Calculated properties

CaO, biaxial ε_∥ = -1.6%, (111) plane | N12 | low-frequency dielectric constant 15.2; vs measured: unstrained CaO (Fm-3m): static permittivity 11.6
Fe2S3Tl (#11) | DFT (r2SCAN) | convex hull distance ΔE_hull 0.0 meV per atom | ρ_calc 4.94 g/cc | E_form (SOC) -0.562 eV atom⁻¹; vs measured: Fe2S3Tl (picotpaulite): density 5.2 g/cm³ (calculated from X-ray cell)
MgO8P2Sn (#12) | r²SCAN with spin–orbit coupling | spin-splitting energy ΔE (VB) 0.00 meV | valence-band spin-splitting strength α_v 0.00 eV Å | spin splitting of the conduction band 0.00 meV | linear spin-splitting coefficient of the conduction band 0.00 eV Å
B6La (#221) | r²SCAN+rVV10 | C33 498 GPa | C44 99.1 GPa | C66 99.1 GPa; vs measured: C44 84 GPa (single crystal, 200 K, ultrasonic)
Ag2HgSeSiTe3 (#8), Te-site vacancy, 2a position with (x, y, z) = (0.32, 0, 0.79) | r²SCAN+rVV10 with HSE06 band edges (remark: further charges may be stable) | ZPL (e⁻ capture at q = +2) 0.57 eV | Franck-Condon shift d_FC for capture of an electron by a center of charge +2 0.35 eV | average phonon energy for electron capture in charge state +2 7 meV | lower bound on the Huang–Rhys factor S for electron capture in charge state +2 51.0 | classical energy barrier to non-radiative electron capture by the defect in charge state +2 0.04 eV
Ba2O7Ra2 (#51) | r²SCAN+rVV10 | shear modulus G 33 GPa | Young modulus 84 GPa
Pb4S3Te (Amm2), neutral Pb vacancy (site 1 of 3), 32-atom cell, from the pure elements | DFT (PBEsol) | formation energy E_f 2.06 eV
CoNi3 (#51), double counting: fixed, kelvin: 600 | r²SCAN+DMFT at 600 K with a fixed double counting | DMFT magnetic-ion character of the band-edge states (lesser of the two edge values, 0 if there is no gap or a broad band defines it) 0.00 %
ordered Sr0.75Ca0.25Se (#65), free holes | r²SCAN with spin–orbit coupling | Seebeck coefficient S at T = 900 K and doping concentration 1e+18 cm⁻³ 657 μV/K | Seebeck coefficient S at T = 900 K and doping concentration 1e+19 cm⁻³ 459 μV/K | Seebeck coefficient S at T = 900 K and doping concentration 1e+20 cm⁻³ 267 μV/K | Seebeck coefficient S at T = 900 K and doping concentration 1e+21 cm⁻³ 113 μV/K
BiCo2Cu2In2Sb (#1), P1 atomic arrangement with 67% mixed pairs | optPBE-vdW (remark: doubtful: it includes the strain energy of another functional's geometry) | energy difference ΔE with respect to the Pm ordered configuration -2.410 meV per atom
SrGa2H6 (R3m), on the lattice of RaGa2H6 | r²SCAN+D3(BJ) (remark: without LO-TO splitting) | maximum zone-center phonon frequency (no LO-TO splitting) 1827 cm-1
corundum-type O3Rh2 | hybrid DFT (HSE06) | formation energy per atom -0.88 eV atom⁻¹; vs measured: O3Rh2 (phase not stated): formation enthalpy -382.39 kJ/mol (298 K)
Li2NaSb (#225) | DFT (r2SCAN) | calculated bandgap energy 1.19 eV
Cu2RhS2Se (#12) | DFT (r2SCAN) | Cu 3d PDOS per atom integrated over occupied states 9.6 | occupied Cu 3d band center relative to the Fermi level -2.70 eV | Rh 4d PDOS per atom integrated over occupied states 7.9 | occupied Rh 4d band center relative to the Fermi level -2.97 eV | Se 4p PDOS per atom integrated over occupied states 4.5 | occupied Se 4p band center relative to the Fermi level -4.25 eV
NiAl(110) [Pm-3m] grown on SiO2(01-11) [P3_221] | r²SCAN+rVV10 | minimum distance across the interface d_min 1.80 angstrom | interface dipole barrier 0.18 eV
Sc3Sn2Zn4 (#12) | DFT (r2SCAN) | dip position in the reflection spectrum 460 nm | reflectance R(λ_dip) 46 %
B2BaO7Sb2 (#155) | DFT (r2SCAN) | ab-plane effective electron mass 0.46 m0
L10 CoPt, uniaxial strain ∥ [110]: -1.2% | DFT (r2SCAN) | N(E) within ~0.2 eV of E_F 0.753 states/eV per atom | Fermi velocity averaged over the Fermi surface 4.625 10⁵ m/s | spin polarization near E_F -61.05 % | largest atomic spin magnetic moment 2.166 μ_B | energy difference ΔE with respect to the unstrained lattice 0.921 meV per atom | uniaxial normal stress (compression negative) -1.597 GPa; vs measured: CoPt (P4/mmm): ordered moment 1.7 μB (for Co, on a powder)
Co5InY12 (#71) | DFT (r2SCAN) | smallest cobalt–cobalt separation d_min 2.16 angstrom | Y–Co nearest-neighbor distance 2.78 angstrom | Y–In nearest-neighbor distance 3.39 angstrom
Bi2PdRhSr (#11) | r²SCAN+rVV10 | EFG V_zz (Pd) 3.71 ×10²¹ V/m² | η of the EFG at Pd 0.78 | absolute value of the nuclear quadrupole coupling constant of palladium 59.2 MHz | highest pure quadrupole resonance frequency of palladium 16.2 MHz
Co6FeHf2 (#12), (010)-plane biaxial strain: +3%, cell clamped out of plane | DFT (PBEsol) | average distance from each atom to its closest neighbor 2.458 angstrom | minimum distance from Fe to its nearest neighbors 2.336 angstrom | longest Fe bond length in the first coordination shell 2.497 angstrom
S3Sc2 (#8) | r²SCAN+rVV10 | calculated minimum vertical gap between the valence and conduction bands 1.69 eV; vs measured: S3Sc2 (Fddd): band gap 2.8 eV
Ca2O8Ti3 (#12), Nb replacing Ti, 4h site at (0, 0.27, 0.5) | r²SCAN with HSE06 band edges (remark: further charges may be stable) | donor level (1+/0) above E_v 3.62 eV
BaMg2P2(0001) [P-3m1] grown on GaP(110) [F-43m] | r²SCAN+rVV10 | work of separation 0.864 J/m2 | minimum distance across the interface d_min 2.44 angstrom | interface dipole barrier -1.64 eV